formula, symmetry, system, experiment, functional, electron-phonon resistivity at 300 K [μΩ cm]
AlB2-type TiB2, P6/mmm, -3% biaxial strain in the (0001) plane, "unstrained TiB2 (P6/mmm): resistivity = 6.7 μΩ cm (single crystal, 298 K, 16.5 and 90 deg from growth axis)", r2SCAN meta-GGA, 5.0
fluorite-type AuIn₂, -, at 2 GPa, "AuIn2 (Fm-3m) at ambient pressure: resistivity = 8 μΩ cm (295 K, quoted from Jan et al.)", DFT (PBEsol), 6.9